At the r2SCAN+rVV10 and r2SCAN level, SrCaMgAsP (Cmc21) shows a Fröhlich coupling constant α for electrons of 0.931, a conduction-band polaron binding energy of 29 meV, an electron-polaron mass m_pol of 0.44 m0, an α_h of 1.20, a hole-polaron binding energy E_b of 39 meV and a hole polaron effective mass of 0.82 m0.
At the r2SCAN level, Ba3Ir4Ge16 (I4/mmm) shows a mean atomic volume of 20.9 Å3/atom.
Experimentally, YTiO3 (Pnma) has a volume of 11.55 Å³/atom (293 K, diffraction). At the r2SCAN level, orthorhombic YTiO3 shows a mean atomic volume of 11.5 Å3/atom.
At the HSE06 level, Ca on Hf's site next to interstitial F in monoclinic HfO2 (P21/c) (remark: Ca_Hf–F_i(-1) can rearrange into a lower defect; the host may rearrange around Ca_Hf–F_i(-1); Ca_Hf–F_i can rearrange into a lower defect; shallow levels aren't counted) shows an upper limit of the stable charge-state range of -1 e.
At the r2SCAN level, Ba2ZnGa3 (Cm) shows a single-crystal elastic constant C11 of 64.9 GPa, a single-crystal elastic constant C12 of 26.5 GPa, a single-crystal elastic constant C13 of 14.1 GPa, a single-crystal elastic constant C22 of 66.7 GPa, a single-crystal elastic constant C23 of 22.4 GPa and a single-crystal elastic constant C33 of 72.0 GPa.
According to HSE06, TaNi (P4/mmm) has a density of states within about 0.2 eV of the Fermi energy of 0.689 states/eV per atom and a mean Fermi velocity ⟨v_F⟩ of 5.723 10⁵ m/s.
According to r2SCAN with HSE06 band edges, substitutional Sb on the Ge site in alpha-Ge3N4 (site 6c at 0.08 0.51 0, in equilibrium with the phases into which the crystal would decompose) has a defect formation energy at the valence band maximum (q = +1) of 0.44 eV and a defect formation energy at the valence band maximum (q = -1) of 6.61 eV.
According to r2SCAN+rVV10, CaSn2S4 (Ama2) has an energy above the convex hull of 81 meV atom⁻¹, an E_coh of 4.07 eV atom⁻¹, a volumetric mass density of 3.95 g/cm3 and a DFT+SOC formation energy of -0.997 eV atom⁻¹.
At the HSEsol level, Ni2Rh2Pd (Immm) shows a theoretical VBM–CBM gap of 0.00 eV.
At the r2SCAN+rVV10 level, a NiAs-type TiAs(10-11) slab (P63/mmc) shows an electron work function of 3.23 eV.
According to r2SCAN, Y8AsP4S3 (R-3m) has a mean Y Bader volume of 15.2 Å3, a mean As Bader volume of 32.2 Å3, a mean P Bader volume of 30.2 Å3 and a mean S Bader volume of 28.5 Å3.
According to r2SCAN, NbCrRuZn (F-43m) has an imaginary part of the interband dielectric function at 3 eV of 36 and an imaginary part of the interband dielectric function at 5 eV of 8.4.